{"formula": "tetragonal VCuSb", "sg": "No. 139", "xc": "DFT (r2SCAN)", "CIE L*": 74, "a*": 2, "b* value": -3, "chroma (C*ab)": 3}
{"formula": "Ca2Cu3Al9", "sg": "C2/c", "xc": "DFT (r2SCAN)", "N(EF) [per eV per atom]": 0.38}
{"formula": "β-dilithium sulfate", "sg": "No. 14", "xc": "DFT (r2SCAN)", "Li a-axis RMS displacement at 298 K [angstrom]": 0.118, "Li rms displacement from equilibrium along b, ⟨u_b²⟩^(1/2), at 298 K [angstrom]": 0.123, "rms thermal displacement of Li atoms parallel to c at 298 K [angstrom]": 0.127, "S a-axis RMS displacement at 298 K [angstrom]": 0.094, "S rms displacement from equilibrium along b, ⟨u_b²⟩^(1/2), at 298 K [angstrom]": 0.091, "rms thermal displacement of S atoms parallel to c at 298 K [angstrom]": 0.094}
{"formula": "IrSi", "sg": "P213", "xc": "DFT (r2SCAN)", "incompressibility [GPa]": 271}
{"formula": "monoclinic SrP₃", "sg": "No. 12", "case": "electron transport", "xc": "r2SCAN with spin–orbit coupling", "remark": "The undoped crystal's own electrons and holes change the coefficient by 10 μV/K or more up to 10¹⁹ per cm³ at 300 K, up to 10¹⁹ at 600 K and up to 10²⁰ at 900 K, and the second set's often at heavier doping and lower temperature too. Those values, of which some even have their sign reversed, hang on the gap, and on giving electrons and holes the same relaxation time. r2SCAN can close a real gap. HSE06 gives these bands a gap of 0.31 eV", "S at carrier concentration 1e+18 cm⁻³ and T = 900 K [μV K⁻¹]": 3, "S at carrier concentration 1e+19 cm⁻³ and T = 900 K [μV K⁻¹]": -28, "S at carrier concentration 1e+20 cm⁻³ and T = 900 K [μV K⁻¹]": -146}
{"formula": "monoclinic Hf₂Ti₂SnS₁₀", "sg": "No. 12", "xc": "rev-vdW-DF2", "ΔHf [eV atom⁻¹]": -1.35}
{"formula": "CdSe(110) (F4̄3m) on top of AlAs(100) (F4̄3m)", "xc": "r2SCAN+rVV10", "work of separation [J/m2]": 0.963, "shortest nearest-neighbor distance across the interface [angstrom]": 2.44, "interface dipole potential step ΔV [eV]": -0.834}
{"formula": "trigonal Co₆PdNi", "sg": "No. 156", "case": "(112̄0)-oriented surface, 5.0 Å thick film", "xc": "DFT (r2SCAN)", "density of states within about 0.2 eV of the Fermi energy [states/eV per atom]": 0.856, "maximum atom-resolved spin moment [μ_B]": 2.192}
{"formula": "RuOF2", "sg": "P21", "xc": "DFT (r2SCAN)", "average volume per atom [Å^3/atom]": 11.4}
{"formula": "rhombohedral V₅Al₂C₃", "sg": "No. 166", "xc": "DFT (r2SCAN)", "wavenumber shift per unit pressure of the highest-lying mode [cm-1/GPa]": 3.7, "Gruneisen parameter of the highest phonon mode": 1.04, "minimum phonon Gruneisen parameter with a low-frequency cutoff of 50 cm-1": 1.0, "bulk modulus [GPa]": 200}
{"formula": "åkermanite (dicalcium magnesium disilicate)", "xc": "DFT (r2SCAN)", "avg. Bader charge (Ca) [e]": 1.66, "avg. Bader charge (Mg) [e]": 1.75, "avg. Bader charge (Si) [e]": 3.30, "avg. Bader charge (O) [e]": -1.67}
{"formula": "NaGaO2", "sg": "Pna21", "case": "Na vacancy", "xc": "r2SCAN with HSE06 band edges", "remark": "further charges may be stable", "emission FWHM at 300 K for electron capture in charge state 0 [eV]": 0.63}
{"formula": "orthorhombic La₂CuGe₃", "sg": "No. 69", "xc": "DFT (r2SCAN)", "CIE L*": 73, "a*": 4, "b* value": 2, "chroma (C*ab)": 4}
{"formula": "tetragonal V₂Co₂Zn", "sg": "No. 127", "xc": "r2SCAN with spin–orbit coupling", "μ_orb of V (spins ∥ c) [μ_B]": 0.004, "V orbital moment for magnetization along the a axis [μ_B]": 0.001}
{"formula": "ScHf5Zr3", "sg": "P63/mcm", "xc": "DFT (r2SCAN)", "imaginary part of the dielectric constant due to interband transitions at 3 eV": 19, "imaginary part of the dielectric constant due to interband transitions at 5 eV": 7.3}
{"formula": "L12 NbRh₃", "xc": "RPBE", "a [angstrom]": 3.913, "experimental value": "a = 3.857 Å (diffraction)"}
{"formula": "tetragonal FeAuZn", "sg": "No. 129", "xc": "PBEsol+DMFT", "max. long-lived d moment (PM state) [μ_B]": 1.799, "instantaneous d-shell moment (maximum over sites) [μ_B]": 2.339, "quasi-particle mass in units of the bare band mass": 4.571}
{"formula": "Cs3Sb2Br9", "sg": "P-3m1", "xc": "PBE0", "ΔHf [eV atom⁻¹]": -1.30}
{"formula": "rhombohedral YBiTe₃", "sg": "No. 160", "xc": "r2SCAN+rVV10", "average volume per atom [Å^3/atom]": 34.5}
{"formula": "chalcopyrite CGSe", "sg": "No. 122", "xc": "r2SCAN+rVV10", "incompressibility [GPa]": 73, "experimental value": "bulk modulus 71 GPa (chalcopyrite)"}
{"formula": "Ca2Ni2Ga", "sg": "C2/c", "xc": "DFT (r2SCAN)", "second-order elastic constant C46 [GPa]": 3.4}
{"formula": "tetragonal La₃AgIn₂", "sg": "No. 123", "xc": "DFT (r2SCAN)", "second-order elastic constant C11 [GPa]": 65.0, "second-order elastic constant C12 [GPa]": 37.2, "second-order elastic constant C13 [GPa]": 46.1, "second-order elastic constant C33 [GPa]": 75.5, "second-order elastic constant C44 [GPa]": 31.5, "second-order elastic constant C66 [GPa]": 33.2}
{"formula": "trigonal PbHgSe₂", "sg": "No. 156", "xc": "MS-PBEl", "theoretical electronic band gap [eV]": 0.55}
{"formula": "Fe2GeO5", "sg": "P-1", "xc": "r2SCAN+U shifted to the HSE06 gap", "static refractive index n(0)": 2.07, "electronic part of the relative permittivity (εel)": 4.29, "index of refraction at 589 nm": 2.15, "Δn(λ → ∞)": 0.083, "birefringence Δn at 589 nm": 0.098, "νd": 17}
{"formula": "KBaAs", "sg": "F-43m", "case": "on the lattice of KBaSb", "xc": "PET-MAD-S 1.6+D3(BJ) (machine-learned potential)", "shear modulus (VRH average) [GPa]": 8.90, "polycrystalline Young's modulus (Hill) [GPa]": 21.75, "C11 [GPa]": 36.00, "C12 [GPa]": 1.52, "C44 [GPa]": 5.53, "Voigt-Reuss-Hill Poisson ratio ν_VRH": 0.222}
{"formula": "trigonal CsPbScCl₆", "sg": "No. 149", "xc": "r2SCAN+rVV10 shifted to the HSE06 gap", "static refractive index n(0)": 1.73, "electronic part of the relative permittivity (εel)": 2.99, "index of refraction at 589 nm": 1.77, "Δn(λ → ∞)": 0.051, "birefringence Δn at 589 nm": 0.060, "νd": 27}
{"formula": "trigonal KNa₂Cl₃", "sg": "No. 164", "xc": "DFT (r2SCAN)", "distance between the nearest sodium and chlorine atoms [angstrom]": 2.84, "distance between the nearest potassium and chlorine atoms [angstrom]": 3.08}
{"formula": "orthorhombic MgFeTi₄O₁₀", "sg": "No. 38", "case": "for T = 600 K", "xc": "r2SCAN+U", "lattice thermal conductivity along the a axis within a single 100 nm grain [W m-1 K-1]": 2.9, "lattice thermal conductivity κL of an individual 100 nm crystallite along the b axis [W m-1 K-1]": 3.7, "phonon thermal conductivity in the c direction inside one 100 nm grain [W m-1 K-1]": 3.1}
{"formula": "ScPd₃(100) (Pm3̄m) on top of Gd₂BiO₂(001) (I4/mmm)", "xc": "r2SCAN+rVV10", "work of separation [J/m2]": 3.35, "shortest nearest-neighbor distance across the interface [angstrom]": 3.02, "contact potential difference Φ(film) − Φ(substrate) [eV]": 0.87}
{"formula": "monoclinic La₆Ir₂TeSe₃", "sg": "No. 12", "case": "(112̄)-oriented surface, La₆Ir₂TeSe₃-terminated, with La₆Ir₂TeSe₃ beneath", "xc": "r2SCAN+rVV10", "perpendicular relaxation of the outermost iridium atoms away from the slab's central plane [angstrom]": -0.13, "perpendicular relaxation of the outermost tellurium atoms away from the slab's central plane [angstrom]": 0.36}
{"formula": "monoclinic Cd₂PdPuO₆", "sg": "No. 12", "xc": "r2SCAN shifted to the HSE06 gap", "RI (589 nm, ⊥ bc plane)": 2.52, "refractive index along the c axis at 589 nm": 3.16, "refractive index nb at 589 nm": 3.58}
{"formula": "monoclinic In₄AlP₂As₃", "sg": "No. 8", "xc": "rMS-RPBEl", "electron band mass [m₀]": 0.05}